Calculated properties

With r²SCAN, we obtain for Sc4GaTe2Se in P2/m a plasma frequency of 3.17 eV, a root mean square (RMS) electron velocity on the Fermi surface of 4.96 ×10⁵ m/s, a resistivity–mean free path product (ρλ) of 25.1 ×10⁻¹⁶ Ω m², a lowest plasma frequency ωp of 2.75 eV, a maximum plasma frequency of 3.45 eV and a resistivity–mean free path product along the best axis of 21.4 ×10⁻¹⁶ Ω m².
With r²SCAN+D4, we obtain for 2H-WS2 (temperature: 300) a lattice thermal conductivity along the c axis at 300 K (BTE, r2SCAN) of 2.97 W m-1 K-1 and an isotope effect P = κ_pure/κ_nat − 1 on the lattice thermal conductivity at 300 K in vdW-corrected r2SCAN of 35.6 %. Experimentally, it has a thermal conductivity of 1.7 W/(m K) (along c, 295 K).